First-principles data

La2Ni8As [Amm2] was studied in r2SCAN, where its average net Bader charge per La atom equals 1.47 e, its average net Bader charge per Ni atom equals -0.29 e and its average net Bader charge per As atom equals -0.65 e.
Within optB88-vdW, Hf2ZrTa3Ti6 [Cmmm] (on the lattice of Hf2ZrTa3Mn6) is found to have a calculated band gap Eg of 0.00 eV.
ScFe4Sn [F-43m] was studied in r2SCAN, where its μ_Sc equals -0.48 Bohr magnetons, its μ_Fe equals 2.78 Bohr magnetons and its μ_Sn equals -0.03 Bohr magnetons.
Ba2Au4InGe3 [P-4m2] was studied in r2SCAN, where its number of electrons in occupied 5p states per Ba atom equals 6.0, its centroid of the occupied Ba 5p PDOS (EF = 0) equals -13.46 eV, its number of electrons in occupied 5d states per Au atom equals 9.6, its centroid of the occupied Au 5d PDOS (EF = 0) equals -4.83 eV, its number of electrons in occupied 5s states per In atom equals 1.4 and its centroid of the occupied In 5s PDOS (EF = 0) equals -5.44 eV.
Within r2SCAN+rVV10, C14H12CdN8S2 [P-1] is found to have a basal spacing of the crystal of 6.91 Å and a nearest atom-pair distance across the interlayer gap of 2.55 Å.
BaAg2Ge2 [I4/mmm] (+0.8% uniaxial strain along [100]) was studied in r2SCAN, where its cell volume per atom equals 23.0 Å³ per atom. In experiments on unstrained BaAg2Ge2 (I4/mmm), the volume is 22.42 Å³/atom (diffraction).
MgPo2 [Pa-3] was studied in r2SCAN+rVV10, where its number of electrons in occupied 6p states per Po atom equals 4.6 and its centre of gravity of the occupied Po 6p states with respect to the top of the valence band equals -2.36 eV.
LaSc2 [P-3m1] was studied in r2SCAN, where its ρλ along the worst axis equals 34.3 ×10⁻¹⁶ Ω m² and its degree of spin polarization of the current equals 46 %.
FeAl2Rh3O9 [P63/mmc] was studied in r2SCAN+U, where its mass density equals 6.11 g cm⁻³.
Within r2SCAN+rVV10, CsNdS2 [P6_3/mmc] (at 600 K) is found to have an a-axis κph within one 100 nm crystallite of 1.6 W/m-K, a lattice thermal conductivity along the b axis within a single 100 nm grain of 1.6 W/m-K and a c-axis κph within one 100 nm crystallite of 0.82 W/m-K.
Within r2SCAN, Fr2TlPdF6 [Fm-3m] is found to have a magnitude of the Pd spin magnetic moment with spin-orbit coupling of 0.61 Bohr magnetons.
Cs2Sr3Br8 [C2/m] was studied in r2SCAN+rVV10, where its hull distance equals 70 meV/atom, its energy of cohesion equals 3.75 eV/atom and its mass density equals 3.37 g cm⁻³.
Within r2SCAN+rVV10, Ni (001)/Y2O3 (110) (bixbyite structure) is found to have an interface distance d_int of 1.92 Å.
cubic PbSe (110) on a cubic ScPdSb (110) substrate was studied in r2SCAN+rVV10 with HSE06 band edges, where its ΔEv (film relative to the substrate) equals -0.997 eV and its ΔEc (film relative to the substrate) equals -1.09 eV.
Within r2SCAN+rVV10, 121Sb Mössbauer spectroscopy of Ca8Bi5Sb [I-4] is found to have a Sb isomer shift relative to InSb of 1.18 mm/s, an eQV_zz(Sb) of -2.07 mm/s, an electric field gradient (EFG) Vzz at antimony nuclei of 4.72 ×10²¹ V/m² and a quadrupole asymmetry parameter for antimony of 0.00.
a (0001)-oriented Mn3Nb(PO4)6 surface [R3] (Mn termination above 3 O, 3 O, 3 P, 3 O and MnO3 and, on the other side, Mn termination above 3 O, 3 O, 3 P, 3 O and Nb) was studied in r2SCAN, where its mean surface energy γ equals 1.30 J m⁻² and its average tensile surface stress (τ11 + τ22)/2 equals -1.0 N/m.